Ra2LuBiO6 (Fm-3m, cubic) by hybrid DFT (HSE06) => theoretical direct band gap 3.37 eV, crystal density 9.74 g/cc, ΔE vs. competing phases -106 meV/atom
CaInCl3 (R-3, rhombohedral) by DFT (r2SCAN) => clamped-ion dielectric permittivity ε(∞) 3.24
BeGa2Ti3 (P-3m1, trigonal) by revPBE (remark: doubtful: it includes the strain energy of another functional's geometry) => enthalpy of mixing ΔH_mix from the Pm-3m end members BeTi and GaTi 11.87 meV/atom
K2Hg3Sn2S8 (Aea2) by r2SCAN+rVV10 => crystal density 4.80 g/cc, ΔE vs. competing phases 1 meV/atom, cohesive energy 3.03 eV/atom [experiment: density 4.816 g/cm³ (α, orthorhombic, X-ray density)]
zinc-blende cadmium(II) selenide, at 4 GPa by hybrid DFT (HSE06) => theoretical lowest direct bandgap 1.393 eV [experiment: CdSe (zincblende, F-43m) at ambient pressure: band gap 1.68 eV (300 K, direct)]
GaAl2P3 (P3m1, trigonal), on the lattice of InAl2P3 by DFT (LDA) => ε_s 11.9
SrPdH3 (Pm-3m) by DFT (PBEsol) => logarithmically averaged phonon energy ħω_log 67.1 meV, λ × mean-squared phonon energy 2220 meV²
L12 Pt3Sn (Pm-3m, cubic) by DFT (LDA) => V/N 15.8 Å³/atom [experiment: volume 16.00 Å³/atom (diffraction)]
chromium thiobromide (Pmmn, orthorhombic), sheet, 2 layers by rev-vdW-DF2 => surface electron affinity χ 5.54 eV
SrMg (Pm-3m, cubic) by DFT (r2SCAN) => net spin moment 0.00 μ_B/atom
WMoC (I-4m2, tetragonal) by PET-OMAD-S (machine-learned potential) => V/N 12.2 Å³/atom
CrB-type niobium monoboride by phonons alone in r2SCAN, at 300 K => r2SCAN electron mean free path at 300 K 16.2 nm
trigonal trimagnesium diarsenide by DFT (r2SCAN) => effective hole mass m_h* along the direction of largest mass 1.42 m0, splitting between the top two valence bands at the VBM 0.50 eV, closest approach in energy of the next band to the lowest conduction band in the vicinity of the CBM 0.62 eV, minimum splitting between the top two valence bands near the VBM 0.41 eV, energy of the lowest opposite-spin conduction state above the conduction band minimum 0.00 eV, depth of the highest opposite-spin valence state below the valence band maximum 0.00 eV
PbNbNBr4 (C2, monoclinic) by r2SCAN+rVV10 => net spin moment 0.00 μ_B/atom
wurtzite indium mononitride (P63mc, hexagonal), +2.4% uniaxial strain along [11-20] by DFT (PBEsol) => Voigt–Reuss–Hill shear modulus 54.31 GPa, Hill-averaged Young's modulus 143.1 GPa, strain energy per atom 3.892 meV/atom, uniaxial stress (+ tensile, − compressive) 3.537 GPa, Voigt-Reuss-Hill Poisson ratio ν_VRH 0.317, longitudinal wave velocity of the polycrystalline aggregate 5.424 km s⁻¹
CaTiGeO5 (Cc, monoclinic) by G0W0@r2SCAN (with r2SCAN's spin-orbit coupling added) => theoretical lowest direct G₀W₀ quasiparticle gap including SOC 5.23 eV, theoretical E_g,dir − E_g (G0W0+SOC) 0.08 eV
Na3As-type trisodium antimonide, -2% biaxial strain in the (0001) plane by DFT (r2SCAN) (remark: doubtful) => cell parameter along the c axis 9.491 angstrom, out-of-plane strain ε_⊥ for the (0001) orientation 0.175 % [experiment: unstrained Na3Sb (α, hexagonal, P63/mmc): a = 5.36, c = 9.5 Å]
ScAg2Al (Fm-3m, cubic) by DFT (PBEsol) => density of states within about 0.4 eV of the Fermi energy 0.381 states/eV per atom
C40 niobium disilicide by DFT (r2SCAN) (remark: doubtful: it includes the strain energy of another functional's geometry) => E_f -0.53 eV/atom [experiment: formation enthalpy -138.1 kJ/mol (hexagonal, 298 K)]
LaPdCd4 (Cmcm, orthorhombic) by DFT (PBE) => V/N 24.1 Å³/atom
cubic antiperovskite Ca3NSb, +1.2% uniaxial strain along [001] by PBEsol on HSE06 bands + spin-orbit coupling => μ_n (directional avg., T = 300 K) 190.8 cm2/V·s, electron mobility along the stress direction at 300 K 292.0 cm2/V·s, average μ_e perpendicular to the stress direction at T = 300 K 140.1 cm2/V·s, 300 K hole mobility μ_p, avg. over crystal directions 266.0 cm2/V·s, hole mobility along the stress direction at 300 K 214.5 cm2/V·s, average hole mobility perpendicular to the stress at 300 K 291.8 cm2/V·s
CaThMo2O6 (Pmn21, orthorhombic) by DFT (r2SCAN) => maximum atomic magnetic moment μ_max 1.46 Bohr magnetons, saturation magnetization 0.00 T, E(lowest non-FM order) − E(FM) -184 meV per magnetic atom
In3Si2H2S3 (P21/m) by r2SCAN+rVV10 => V/N 22.6 Å³/atom
Ti5ReMn2 (I4/mmm) by DFT (r2SCAN) => crystal density 7.13 g/cc, cohesive energy 4.84 eV/atom, total density of states (TDOS) at E_F 0.918 per eV per atom